Computed values

| Compound | Symmetry | Case | Theory | Result | experiment |
|---|---|---|---|---|---|
| GeTe | P4_1 | treated as non-magnetic | r2SCAN+rVV10 | volume per atom 26.8 Å³/atom | GeTe (Fm-3m): volume = 27.16 Å³/atom (diffraction) |
| CsGaSe2 | C2/c | - | GGA-PBE | crystallographic density Dx 4.07 g cm⁻³; energy above the lowest-energy combination of other phases -61 meV per atom; cohesive energy 3.14 eV atom⁻¹ | - |